{"formula": "HfTi2Mo", "sg": "#123", "xc": "DFT-r2SCAN", "principal EFG component V_zz at the Hf site [×10²¹ V/m²]": -9.11, "hafnium electric field gradient (EFG) asymmetry parameter": 0.00, "modulus of the hafnium nuclear quadrupole coupling e²Qq/h [MHz]": 743, "position of the highest-frequency peak in the hafnium NQR spectrum [MHz]": 159, "principal EFG component V_zz at the Ti site [×10²¹ V/m²]": 1.70, "titanium electric field gradient (EFG) asymmetry parameter": 0.00}
{"formula": "YAt2Br", "sg": "#12", "xc": "r²SCAN shifted to the HSE06 gap + SOC", "computed E_onset − E_g [eV]": 0.36, "direct absorption edge (α = 10 μm⁻¹) [eV]": 3.24, "α_direct at λ = 589 nm [per μm]": 0.00, "ideal solar conversion efficiency of a 0.5 micron thick PV cell without phonon-assisted absorption [%]": 4.9}
{"formula": "KRb3Cl4F4", "sg": "Amm2", "xc": "DFT-r2SCAN", "static dielectric constant ε_0": 7.7}
{"formula": "Ge5S2Se2Te", "sg": "#8", "xc": "MACE-MPA-0 (machine-learned potential)", "remark": "doubtful: it relaxed to a cell whose proportions differ from the given one's by over 8%", "compression modulus [GPa]": 24}
{"formula": "PdSe2Cl6", "sg": "#15", "xc": "r²SCAN+rVV10", "c-axis electron effective mass [m_0]": 0.52, "effective electron mass along a* [m_0]": 1.9, "conduction-band effective mass along b [m_0]": 43}
{"formula": "CaAuAs", "sg": "P63/mmc", "xc": "DFT-r2SCAN", "modulus of rigidity [GPa]": 31.7, "modulus of elasticity [GPa]": 82.6, "Poisson's coefficient ν": 0.30, "volumetric mass density [g/cm³]": 7.72, "bulk modulus (K) [GPa]": 62.4, "A_U": 0.76}
{"formula": "CuCrO2", "sg": "#194", "case": "temperature: 300", "xc": "r²SCAN+U", "remark": "without scattering by spins", "lattice thermal conductivity along the most conductive direction at 300 K (BTE, r2SCAN+U) [W m-1 K-1]": 77.81, "average lattice thermal conductivity of the isotopically pure crystal at 300 K (BTE, r2SCAN+U) [W m-1 K-1]": 69.66, "lattice thermal conductivity along the a axis at 300 K from the Boltzmann transport equation with r2SCAN+U [W m-1 K-1]": 62.82, "r2SCAN+U phonon thermal conductivity in the b direction at 300 K from the Boltzmann transport equation [W m-1 K-1]": 62.82, "r²SCAN+U Boltzmann transport lattice thermal conductivity κ_lat along [001] at 300 K [W m-1 K-1]": 77.81, "measured": "CuCrO2 (R-3m): thermal conductivity 5.5 W/(m K) (polycrystal, 300 K)"}
{"formula": "K2NaTlAs2", "sg": "#72", "xc": "r²SCAN+rVV10", "mean atomic volume [Å3/atom]": 29.4}
{"formula": "SrAs (10-10)/tetragonal GeO2 (110)", "xc": "r²SCAN+rVV10", "separation work [J m-2]": 1.49, "shortest film–substrate distance [Å]": 2.44, "interface dipole potential [eV]": -2.80}
{"formula": "Cs2MnPdBr6", "sg": "#225", "xc": "r²SCAN+U+rVV10", "energy above the ground-state hull [meV per atom]": 45, "volumetric mass density [g/cm³]": 5.01}
{"formula": "Rb2MgHg3F12", "sg": "#166", "xc": "DFT-r2SCAN", "local magnetic moment on Hg [μB]": 0.22}
{"formula": "Tl3Re2OCl10", "sg": "I4/mmm", "xc": "r²SCAN+rVV10", "nearest-neighbour Re–O distance [Å]": 1.84, "nearest-neighbour Re–Cl distance [Å]": 2.35, "nearest-neighbour Tl–Cl distance [Å]": 3.23}
{"formula": "CdZn7Se8", "sg": "F-43m", "case": "Zn vacancy, site 4b at 0.5 0.5 0.5", "xc": "r²SCAN with HSE06 band edges", "number of unpaired electrons (q = +2)": 0.00, "number of unpaired electrons (q = -1)": 1, "number of unpaired electrons (q = -2)": 0.00}
{"formula": "Ho3WB7", "sg": "#63", "xc": "DFT-r2SCAN", "interband contribution to ε_2 at 0.5 eV": 58, "interband contribution to ε_2 at 0.75 eV": 26, "interband contribution to ε_2 at 1 eV": 24, "interband contribution to ε_2 at 1.25 eV": 20, "interband contribution to ε_2 at 1.5 eV": 17, "interband contribution to ε_2 at 2 eV": 13}
{"formula": "AgAuBr2", "sg": "#12", "xc": "r²SCAN+rVV10", "density of states effective mass of holes [m_0]": 1.1, "N_V (300 K) [per cm³]": 2.7e+19, "ΔE(VB1–VB2) [eV]": 0.26}
{"formula": "MnC6H2O4N2·2H2O", "sg": "#2", "xc": "r²SCAN+rVV10", "antiferromagnetic ordering temperature [K]": 2.1, "MFA critical temperature T_c [K]": 3.9, "paramagnetic Curie temperature θ_p [K]": -4.6, "spin-wave bandwidth [meV]": 0.44, "maximum spin-wave velocity [km/s]": 0.40, "slowest magnon speed [km/s]": 0.05}
{"formula": "MgPuF6", "sg": "C2/m", "xc": "r²SCAN+U", "average Bader charge of Mg [e]": 1.80, "average Bader charge of Pu [e]": 2.81, "average Bader charge of F [e]": -0.77}
{"formula": "Ba4CoRe2O12", "sg": "#166", "case": "for T = 600 K", "xc": "r²SCAN+U", "phonon frequency below which 50% of the heat is carried for a grain size of 100 nm [1/cm]": 61, "phonon frequency below which 90% of the heat is carried for a grain size of 100 nm [1/cm]": 362}
{"formula": "Ba2AuN", "sg": "#166", "case": "negative charge carriers (e⁻)", "xc": "HSE06 + SOC", "peak relaxation-time-normalized power factor at 300 K [×10¹⁰ W/(m K² s)]": 7.8, "peak relaxation-time-normalized power factor at 600 K [×10¹⁰ W/(m K² s)]": 22, "peak relaxation-time-normalized power factor at 900 K [×10¹⁰ W/(m K² s)]": 42}
{"formula": "Fr2KAmF6", "sg": "#225", "xc": "DFT-r2SCAN", "average Bader charge of Fr [e]": 0.93, "average Bader charge of K [e]": 0.89, "average Bader charge of Am [e]": 2.24, "average Bader charge of F [e]": -0.83}
{"formula": "chalcopyrite ZnSiP2", "xc": "DFT-r2SCAN", "heat of formation [eV atom⁻¹]": -0.40, "measured": "formation enthalpy -0.321 eV/atom"}
{"formula": "K6Na3GaSb4", "sg": "#194", "case": "electron self-trapping", "xc": "r²SCAN+rVV10", "remark": "no self-trapped carrier was found", "polaron self-trapping energy [eV]": 0.00}
{"formula": "Sr2Mg3ZnGe4", "sg": "#115", "xc": "DFT-r2SCAN", "volumetric mass density [g/cm³]": 4.45}
{"formula": "Hf3Ni4Bi2Sb2", "sg": "#121", "xc": "r²SCAN + SOC", "valence-band spin-splitting energy [meV]": 49, "linear-in-k valence-band spin-splitting parameter [eV Å]": 0.38, "conduction-band spin splitting Δ_c [meV]": 0.00}